Simulation summary

Compound	Space group	System	Method	Remark	Result	expt.
ordered Hg0.5Zn0.5S	P3m1	-	PET-OMAD-S (machine-learned potential)	-	c44 20.14 GPa; VRH Poisson's ratio 0.347; polycrystalline longitudinal sound velocity 3.900 km/s; shear sound speed (polycrystalline) 1.887 km/s; elastic Debye temperature θD 225.0 K	-
Ibam Ba2ZnSb2(110) on Fm-3m SrF2(111)	-	-	r²SCAN+rVV10	-	work per unit area to separate the interface into two free surfaces 0.30 J m⁻²; d_min (film–substrate) 2.79 Å; potential step due to the interface dipole 0.15 eV	-
AlSeBr7	Pc	-	r²SCAN+rVV10	-	average Bader volume of Al 5.3 Å³; average Bader volume of Se 18.2 Å³; average Bader volume of Br 38.1 Å³	-
intermetallic Ca9In4	I4/m	-	r²SCAN	-	elastic stiffness constant C16 -2.7 GPa	-
Ba7Tc8O24	Pm-3m	double counting: following, bands: r2scan, kelvin: 600	r²SCAN+DMFT at 600 K	-	share of the density of states projected onto magnetic ions at the poorer gap edge in dynamical mean-field theory (0 if there is no gap or a wide band sets it) 0.00 %	-
CuNb13O33	C2/m	-	HSE	-	calculated band-gap energy 1.98 eV	-
lithium hydride	R3m	-	r²SCAN	-	lowest optical phonon frequency at Γ (imaginary shown as negative) 206.8 cm⁻¹; mean clamped-ion dielectric constant 3.735; directionally averaged long-wavelength refractive index 1.933; birefringence Δn (ne − no) 0.021	LiH (Fm-3m): electronic permittivity = 3.61, refractive index = 1.9 (prism indices at 436-589 nm extrapolated to infinite wavelength)
rock-salt lead monoselenide	-	vacant Pb site, in the growth limit that most favours this defect	r²SCAN+rVV10 with HSE06 band edges	-	formation energy at the VBM for charge state 0 0.70 eV; formation energy at the VBM for charge state -1 0.70 eV; formation energy at the VBM for charge state -2 0.70 eV	-
Bi3O5	C2/m	-	r²SCAN	-	formation energy per atom -1.15 eV/atom	-
manganic carbonate	P1	-	r²SCAN+U	-	average Bader volume of Mn 8.9 Å³; average Bader volume of C 3.3 Å³; average Bader volume of O 15.0 Å³	-
C17H18O3	P-1	-	r²SCAN+rVV10	-	slope of Eg versus pressure -71.5 meV/GPa; calculated hydrostatic deformation potential of the gap (dE_g/dlnV) 0.95 eV; calculated dE_g^dir/d ln V 0.55 eV; incompressibility K 13.3 GPa	-
bismuth platinum iridium oxide (Bi2PtIrO8)	P2/m	-	r²SCAN	-	occupation n_5d per Ir atom 6.4; centre of gravity of the occupied Ir 5d states with respect to the Fermi energy -4.19 eV; occupation n_2p per O atom 4.9; centre of gravity of the occupied O 2p states with respect to the Fermi energy -3.97 eV	-
Ho(TeO3)Cl	Pnma	(010)-oriented surface, O-terminated, with HoTeOCl beneath, from the bulk band edges	HSE	4f levels left out	surface ionization energy 8.17 eV	-
Te0.3333O0.6667 glass	-	substitutional C impurity at the O site, mean value for the sites sampled	HSE	this method failed its lab check; a learned potential made the glass; only 1 of 6 sites gave a value	effective correlation energy U for charge state +1 -0.72 eV	-
I4/mmm VNi3(001) on I4/mmm Ba4Sb2O(001)	-	-	r²SCAN+rVV10	this method failed a lab check: work of separation	work per unit area to separate the interface into two free surfaces 1.77 J m⁻²	-
cadmium tin selenide (Cd4SnSe5)	I-4	-	r²SCANh	-	calculated band-gap energy 1.95 eV	-
C6H12Se2	P-1	-	rVV10	-	formation energy per atom -0.10 eV/atom	-
yttrium indium oxide (Y6In3O2)	I4/mmm	-	r²SCAN	-	elastic shear modulus 33.1 GPa; Young's modulus of elasticity 85.9 GPa; ν 0.30; calculated density 5.58 g/cm^3; incompressibility K 69.9 GPa; elastic anisotropy index Aᵁ 0.58	-
CaO(100) [Fm-3m] on top of Mg2PN3(100) [Cmc21]	-	-	r²SCAN+rVV10	-	work per unit area to separate the interface into two free surfaces 0.708 J m⁻²; d_min (film–substrate) 2.15 Å; potential step due to the interface dipole -0.752 eV	-
AsTeS2	P1	-	r²SCAN+rVV10	-	electron effective mass at 5° from the b axis 0.15 mₑ; effective electron mass at 6° to the a* axis 1.4 mₑ; electron effective mass me* at 4° from c 2.7 mₑ	-
amorphous B57C25N18 at 1.877 g/cm³	-	-	r²SCAN+rVV10	a learned potential made the glass	harmonic cV at 100 K 0.207 J/(g K); harmonic cV at 150 K 0.400 J/(g K); harmonic cV at 200 K 0.604 J/(g K); harmonic cV at 250 K 0.799 J/(g K); harmonic cV at 300 K 0.977 J/(g K); harmonic cV at 400 K 1.27 J/(g K)	-
TlMn3(CO3)4	R32	-	HSE	-	calculated band-gap energy 0.73 eV	-
intermetallic Mg3Al	Fm-3m	-	MACE-MPA-0 (machine-learned potential)	-	lowest optical phonon frequency at Γ (imaginary shown as negative) 151.1 cm⁻¹	-
intermetallic NpBe13	Fm-3c	(111)-oriented surface, terminated by 3 Be, with Be beneath	r²SCAN	-	vacuum work function 4.72 eV	-
intermetallic WCr2Ga	P4/mmm	-	r²SCAN	-	imaginary dielectric function ε2 (interband only) at 0.5 eV 17; imaginary dielectric function ε2 (interband only) at 0.75 eV 20; imaginary dielectric function ε2 (interband only) at 1 eV 21; imaginary dielectric function ε2 (interband only) at 1.25 eV 20; imaginary dielectric function ε2 (interband only) at 1.5 eV 22; imaginary dielectric function ε2 (interband only) at 2 eV 25	-
intermetallic Zr5CuZn3	I4mm	-	r²SCAN	-	mean formation energy of a set of vacancies 1.66 eV	-
intermetallic MnFeZn2	Cmmm	-	r²SCAN	-	formation energy per atom -0.04 eV/atom	-
nickel palladium selenide (NiPdSe3)	P21/m	-	r²SCAN	-	mean ε2 over 800–2500 nm (interband only, no Drude term) 26	-
intermetallic Co3RhPd	Cmcm	-	r²SCAN	-	Co-3d N(EF) per eV per Co atom 0.80; Rh-4d N(EF) per eV per Rh atom 0.43; Pd-4d N(EF) per eV per Pd atom 0.41	-
intermetallic BaCu2Zn5	Immm	-	r²SCAN	-	dNN(Cu–Zn) 2.40 Å; dNN(Ba–Cu) 3.34 Å	-
CdHgSe2	R3m	-	PET-MAD-S 1.6 (machine-learned potential)	without LO-TO splitting	maximum zone-center phonon frequency (no LO-TO splitting) 185 cm⁻¹	-
Mg2AgInSe4	Cm	-	HSE	-	calculated largest energy gap near the Fermi level 1.154 eV; calculated highest occupied to lowest unoccupied eigenvalue gap 1.154 eV	-